Calculated properties

## BeSiO₃ (Aem2, No. 39)
PBEsol, quasi-harmonic to first order, at constant pressure results
Cp at 300 K (PBEsol): 73.0 J/(mol K)

## hafnium tantalum gallium hydride Hf₃Ta₂Ga₃H (P6₃/mcm, No. 193)
PBEsol, quasi-harmonic to first order, at constant pressure, with the electrons' part, if any results
Cp at 300 K (PBEsol): 210.6 J/(mol K)

## Nb3Ga2 (P4/mbm)
PBEsol, quasi-harmonic to first order, at constant pressure, with the electrons' part, if any results
Cp at 300 K (PBEsol): 118.0 J/(mol K)

## Y5Pt2In4 (Pbam)
PBEsol, quasi-harmonic to first order, at constant pressure results
Cp at 300 K (PBEsol): 276 J/(mol K)

## epsilon-FeSi-type NiSi
PBEsol, quasi-harmonic to first order, at constant pressure results
Cp at 300 K (PBEsol): 46.2 J/(mol K)
measured: NiSi (Pnma): heat capacity 10.9 cal/(mol K) (293 K)

## zircon-type LuPO4 (I41/amd)
PBEsol, quasi-harmonic to first order, at constant pressure results
Cp at 300 K (PBEsol): 101.4 J/(mol K)
measured: heat capacity 99.72 J/(mol K) (298.15 K, fit to adiabatic and drop calorimetry)

## manganese iron boride Mn₂Fe₃B₄ (Immm, No. 71)
PBEsol, quasi-harmonic to first order, at constant pressure, with the electrons' part, if any results
Cp at 300 K (PBEsol): 168.3 J/(mol K)

## Ti2BC (P-3m1)
PBEsol, quasi-harmonic to first order, at constant pressure results
Cp at 300 K (PBEsol): 68.8 J/(mol K)

## Lu-Ni-Cd compound LuNiCd₇ (Cmcm, No. 63)
PBEsol, quasi-harmonic to first order, at constant pressure, with the electrons' part, if any results
Cp at 300 K (PBEsol): 233.1 J/(mol K)

## NdSbTe (P4/nmm, No. 129)
PBEsol, quasi-harmonic to first order, at constant pressure, with the electrons' part, if any results
Cp at 300 K (PBEsol): 75.0 J/(mol K)
measured: heat capacity 74.01 J/(mol K) (tetragonal ZrSiS-type, single crystal, 295 K, relaxation calorimetry)

## rubidium molybdenum rhenium arsenide RbMoRe₂As₃ (P2₁/m, No. 11)
PBEsol, quasi-harmonic to first order, at constant pressure, with the electrons' part, if any results
Cp at 300 K (PBEsol): 168.0 J/(mol K)

## sodium beryllium arsenide NaBeAs (P4/nmm, No. 129)
PBEsol, quasi-harmonic to first order, at constant pressure, with the electrons' part, if any results
Cp at 300 K (PBEsol): 67.8 J/(mol K)

## MgZn12 (I4/mmm)
PBEsol, quasi-harmonic to first order, at constant pressure, with the electrons' part, if any results
Cp at 300 K (PBEsol): 335 J/(mol K)

## Ag-Zn compound AgZn (Pnma, No. 62)
PBEsol, quasi-harmonic to first order, at constant pressure results
Cp at 300 K (PBEsol): 51.2 J/(mol K)

## Pa-Ni compound PaNi₂ (Fd3̄m, No. 227)
PBEsol, quasi-harmonic to first order, at constant pressure, with the electrons' part, if any results
Cp at 300 K (PBEsol): 76.8 J/(mol K)

## niobium nickel boride NbNiB₂ (Pnma, No. 62)
PBEsol, quasi-harmonic to first order, at constant pressure, with the electrons' part, if any results
Cp at 300 K (PBEsol): 74.0 J/(mol K)

## scandium nickel boride ScNiB₄ (Cmmm, No. 65)
PBEsol, quasi-harmonic to first order, at constant pressure, with the electrons' part, if any results
Cp at 300 K (PBEsol): 99.6 J/(mol K)

## CaB₂C₄ (Amm2, No. 38)
PBEsol, quasi-harmonic to first order, at constant pressure, with the electrons' part, if any results
Cp at 300 K (PBEsol): 83.3 J/(mol K)

## Ba-Mg-Au compound BaMg₂Au₄ (I4/mmm, No. 139)
PBEsol, quasi-harmonic to first order, at constant pressure, with the electrons' part, if any results
Cp at 300 K (PBEsol): 178.5 J/(mol K)

## copper zirconium selenide CuZr₂Se₄ (Fd3̄m, No. 227)
PBEsol, quasi-harmonic to first order, at constant pressure, with the electrons' part, if any results
Cp at 300 K (PBEsol): 170.1 J/(mol K)

## thallium barium oxide Tl₂Ba₂O₃ (I2₁3, No. 199)
PBEsol, quasi-harmonic to first order, at constant pressure, with the electrons' part, if any results
Cp at 300 K (PBEsol): 169.4 J/(mol K)

## NaCl-type CaSe
PBEsol, quasi-harmonic to first order, at constant pressure, with the electrons' part, if any results
Cp at 300 K (PBEsol): 48.6 J/(mol K)
measured: heat capacity 11.5 cal/(mol K) (298.15 K)

## holmium indium germanide Ho₂InGe₂ (P4/mbm, No. 127)
PBEsol, quasi-harmonic to first order, at constant pressure, with the electrons' part, if any results
Cp at 300 K (PBEsol): 125.5 J/(mol K)

## SrCdBiH (P-3m1)
PBEsol, quasi-harmonic to first order, at constant pressure, with the electrons' part, if any results
Cp at 300 K (PBEsol): 86.8 J/(mol K)

## KBe₂(BO₃)F₂ (R32, No. 155)
PBEsol, quasi-harmonic to first order, at constant pressure results
Cp at 300 K (PBEsol): 144.9 J/(mol K)

## SmZn (Pm-3m)
PBEsol, quasi-harmonic to first order, at constant pressure results
Cp at 300 K (PBEsol): 51.2 J/(mol K)

## sodium strontium lead oxide Na₂Sr₂PbO₅ (P1̄, No. 2)
PBEsol, quasi-harmonic to first order, at constant pressure, with the electrons' part, if any results
Cp at 300 K (PBEsol): 224 J/(mol K)

## magnesium copper aluminum silicide Mg₃CuAl₃Si₂ (P6̄2m, No. 189)
PBEsol, quasi-harmonic to first order, at constant pressure results
Cp at 300 K (PBEsol): 210.6 J/(mol K)

## lanthanum thorium phosphide La₃Th₅P₈ (R3̄m, No. 166)
PBEsol, quasi-harmonic to first order, at constant pressure, with the electrons' part, if any results
Cp at 300 K (PBEsol): 381 J/(mol K)

## Mg₂Ni₃Si Laves phase
PBEsol, quasi-harmonic to first order, at constant pressure, with the electrons' part, if any results
Cp at 300 K (PBEsol): 138.6 J/(mol K)

## neodymium thorium nitride Nd₂ThN₃ (Immm, No. 71)
PBEsol, quasi-harmonic to first order, at constant pressure, with the electrons' part, if any results
Cp at 300 K (PBEsol): 135.0 J/(mol K)

## filled skutterudite CaOs₄Sb₁₂ (Im3̄, No. 204)
PBEsol, quasi-harmonic to first order, at constant pressure, with the electrons' part, if any results
Cp at 300 K (PBEsol): 425 J/(mol K)